First-principles data

With evGW0@PBEsol, we obtain for AuKS2O8 [P-1] a calculated electronic band gap of 5.0 eV.
Calculations on the (110) surface of Ta2WMn [Fm-3m] (6.6 Å film) with PBEsol yield a calculated electronic band gap of 0.0 eV.
With evGW0@r2SCAN, we obtain for Pb2SBr2 [R-3m] a calculated electronic band gap of 2.4 eV.
With HSE06, we obtain for Mn2S3O12 [P21/c] a calculated electronic band gap of 2.8 eV.
Calculations on PdY8 [P-62m] (-2.4% biaxial strain in the (0001) plane) with PBEsol yield a calculated electronic band gap of 0.0 eV.
Calculations on the (110) surface of α-NaVO3 [C2/c] (13.8 Å film) with PBEsol yield a calculated electronic band gap of 2.8 eV. Experimentally, bulk NaVO3 (C2/c) has a band gap of 3.1 eV (powder, 295 K, diffuse reflectance).
With HSE06, we obtain for YSiS3 [P21/c] a calculated electronic band gap of 3.0 eV.
With HSE06, we obtain for Fe5O2F8 [P21/c] a calculated electronic band gap of 1.7 eV.
Calculations on MgGd2O4 [Pnma] with r2SCAN yield a calculated electronic band gap of 3.9 eV.
Calculations on MnRa2Br6 [P21/c] with HSE06 yield a calculated electronic band gap of 4.8 eV.
With HSE06, we obtain for Cs6Si43H6 [R32] a calculated electronic band gap of 0.6 eV.
Calculations on Ni9Mg2O13 [C2/m] with HSE06 yield a calculated electronic band gap of 0.0 eV.
Calculations on AgPt8 [P-31m] with r2SCAN yield a calculated electronic band gap of 0.0 eV.
With r2SCAN+rVV10, we obtain for Al2GaTe3 [C2/m] a calculated electronic band gap of 1.6 eV.
With HSE06, we obtain for ULa4N5 [I4] a calculated electronic band gap of 0.0 eV.
With DD-RSH-CAM with spin-orbit coupling, we obtain for Ta3BiO9 [P21/m] a calculated electronic band gap of 4.8 eV.
Calculations on VCsO3 [Pbcm] with HSE06 yield a calculated electronic band gap of 4.7 eV. Measurements on it find an optical gap of 3.37 eV (powder, indirect transition, Tauc plot).
With evGW@r2SCAN, we obtain for WCl6 [P-31m] a calculated electronic band gap of 3.9 eV.
Calculations on ZnPt2Rh2 [C2/m] with HSE06 yield a calculated electronic band gap of 0.0 eV.
Calculations on Ni9Mn2Zr [P4/mmm] with r2SCAN yield a calculated electronic band gap of 0.0 eV.
Calculations on NbO2 [I41/amd] (-1.5% biaxial strain in the (001) plane) with PBEsol yield a calculated electronic band gap of 0.0 eV. As measured, unstrained NbO2 (I41/a) has a band gap of 0.88 eV.
With HSE06, we obtain for RhRuSrSi2 [I-4m2] a calculated electronic band gap of 0.0 eV.
Calculations on ordered Mo2.5W0.5Ru2 [P4/mmm] with r2SCAN+SOC yield a calculated electronic band gap of 0.0 eV.
Calculations on Sc2TlI6 [C2/m] with HSE06 yield a calculated electronic band gap of 1.1 eV.
Calculations on Hg5AgO6 [P-1] with HSE06 yield a calculated electronic band gap of 1.4 eV.
Calculations on a (100) film of ZrTiAg (about 9 Å thick, with Cu for the outermost Ag) with r2SCAN yield a calculated electronic band gap of 0.0 eV.
With r2SCAN, we obtain for Ga5Co6Hf [Cmmm] a calculated electronic band gap of 0.0 eV.
With HSE06, we obtain for Pt2Te3 [R-3c] a calculated electronic band gap of 0.0 eV.
Calculations on Pd5Mg [C2/m] with PBEsol yield a calculated electronic band gap of 0.0 eV.
With HSEsol, we obtain for SnCd3Se4 [I-42m] (+1% uniaxial strain along [100]) a calculated electronic band gap of 1.5 eV.
With HSE06+D3(BJ), we obtain for KAs4N3O6 [P6/mmm] a calculated electronic band gap of 4.2 eV.
Calculations on ordered PdTe0.5Se1.5 [C2/m] with r2SCAN+rVV10 yield a calculated electronic band gap of 0.0 eV.